Computed values

Compound; Space group; Case; Theory; Remark; Result; experiment
La1 Nb2 O8 Y1; I4̄; -; DFT (r2SCAN); -; total magnetic moment per atom 0.0 μB per atom; -
β-AgI; P63mc; -; PW91; -; calculated Eg^dir 1.550 eV; band gap 2.8 eV
β-Li₃Sb; -; -; DFT (r2SCAN); -; atomic volume 17 Å^3/atom; volume 17.64 Å³/atom (diffraction)
Ca1 Ge1 O5 Ti1; C2/c; -; DFT (r2SCAN); -; "D_calc 4.13 g/cc; formation energy with respect to competing phases -20 meV per atom; crystal binding energy relative to isolated atoms 5.97 eV/atom"; -
hexagonal CuFeO₂; -; -; r2SCAN+U; -; "highest magnetic moment on any atom 4.00 μB; net magnetization 0.00 T"; "CuFeO2 (delafossite, rhombohedral, R-3m): saturation moment per atom 1.25 μB (powder, in a saturating field, 8 K, pulsed-field magnetization); CuFeO2 (R-3m): ordered moment 4.4 μB (for Fe, by neutron diffraction)"
O3 Te1; Pnma; -; hybrid DFT (HSE06); -; calculated direct band gap 2.88 eV; -
H1 Sn1 Zr2; I4/mcm; -; DFT (r2SCAN); -; total magnetic moment per atom 0.0 μB per atom; -
ordered Ta₀.₇₅Nb₀.₂₅C; P4/mmm; -; PET-OMat-S (machine-learned potential); -; atomic volume 11 Å^3/atom; -
ordered Ga₀.₂₅Al₀.₇₅P₀.₂₅Sb₀.₇₅; Cm; (010)-oriented surface, 4.2 Å film; hybrid DFT (HSE06); -; calculated Eg^dir 2.243 eV; -
Th2Te; I4/mmm; -; r2SCAN+rVV10; -; "D_calc 10.34 g/cc; crystal binding energy relative to isolated atoms 5.72 eV/atom; DOS(EF) 0.81 per eV per atom"; -
Ag2 Se1; I4̄m2; -; DFT (PBE); -; E_f 0.0 eV/atom; Ag2 Se1 (P212121): formation enthalpy -9 kcal/mol (298 K)
Ge1 Ni2; Pnma; -; DFT (r2SCAN); -; "D_calc 9.10 g/cc; formation energy with respect to competing phases 3 meV per atom; crystal binding energy relative to isolated atoms 4.65 eV/atom; DOS(EF) 0.51 per eV per atom"; -
Rb2BiF5; Cmcm; -; DFT (r2SCAN); -; atomic volume 19 Å^3/atom; -
Ni3 Pd1; -; slab model of the (110) surface, about 8 Å thick ({111} on the underlying cubic axes), with Au for the outermost Pd; DFT (PBE); -; work function φ 5.2 eV; -
hcp Li; P63/mmc; -; DFT (PBEsol); -; atomic volume 20 Å^3/atom; volume 21.34 Å³/atom (78 K, diffraction)
beta-Zr; Im3̄m; -; DFT (PBE); -; atomic volume 23 Å^3/atom; volume 23.72 Å³/atom (diffraction)
Cu3Cl4; I-42m; -; r2SCAN+rVV10; -; "D_calc 3.89 g/cc; crystal binding energy relative to isolated atoms 3.25 eV/atom; DOS(EF) 0.793 per eV per atom"; -
B1 N1 U1; Cmcm; -; DFT (PBE); -; "D_calc 12.56 g/cc; formation energy with respect to competing phases -15 meV per atom; crystal binding energy relative to isolated atoms 7.00 eV/atom; DOS(EF) 1.25 per eV per atom"; density 12.39 g/cm³ (orthorhombic, X-ray density from lattice parameters, X-ray diffraction)
Ba3 Br1 O5 Yb2; P4/mmm; -; r2SCAN+rVV10; the magnetic order is undecided; "highest magnetic moment on any atom 0.50 μB; net magnetization 0.05 T; magnitude of the spin polarization at the Fermi level 100 %; ferromagnetic stabilization energy relative to the lowest competing magnetic order 0.0 meV per magnetic atom"; -
zinc-blende MgSe; F4̄3m; -; DFT (r2SCAN); -; atomic volume 26 Å^3/atom; -
w-BN; P6₃mc; -; G0W0@r2SCAN; -; "lowest direct r2SCAN+G0W0 bandgap 10.81 eV; minimum direct gap minus fundamental gap from G0W0 on top of r2SCAN 3.44 eV"; BN (hexagonal layered, P63/mmc): smallest direct gap 6.36 eV (film, 300 K, photocurrent excitation spectroscopy)
Cl6 Li2 Sn1; P3̄1m; -; r2SCANh; -; "calculated direct band gap 3.48 eV; D_calc 2.97 g/cc"; -
Cu1 O4 P1; C2/c; -; r2SCAN+rVV10; -; total magnetic moment per atom 0.0 μB per atom; -
NbZnGa2; I4/mmm; -; DFT (r2SCAN); -; total magnetic moment per atom 0.0 μB per atom; -
alpha-Sn; -; +1% biaxial strain in the (001) plane, other dimensions held; PET-OMAD-S (machine-learned potential); -; wavenumber of the lowest-lying optical phonon at the Brillouin zone centre (negative if imaginary) 177.4 1/cm; -
ordered Si₀.₅Sn₀.₅; P3m1; -; DFT (PBEsol); -; "D_calc 4.534 g/cc; mean NN distance 2.512 Å; cell length a 4.240 Å; length of lattice vector c 10.36 Å; Sn-site bond length averaged over the 4 nearest neighbours 2.634 Å"; -
B2 Be2 Nb1; I4/mmm; -; DFT (r2SCAN); -; total magnetic moment per atom 0.0 μB per atom; -
Ca2 Hg1 Zn2; I4/mmm; -; DFT (r2SCAN); -; E_f -0.2 eV/atom; -
Zr4CuP; P4/mcc; -; DFT (r2SCAN); -; total magnetic moment per atom 0.0 μB per atom; -
B2 Y1; P6/mmm; on the lattice of ScB2; PET-OMAD-S (machine-learned potential); -; wavenumber of the lowest-lying optical phonon at the Brillouin zone centre (negative if imaginary) 464.9 1/cm; -
Ac2SeS2; Pnma; -; r2SCAN+D4; -; atomic volume 28 Å^3/atom; -
I1 Pd4 Zn3; I4/mmm; -; r2SCAN+rVV10; -; "D_calc 9.03 g/cc; formation energy with respect to competing phases 58 meV per atom; crystal binding energy relative to isolated atoms 3.53 eV/atom; DOS(EF) 0.33 per eV per atom"; -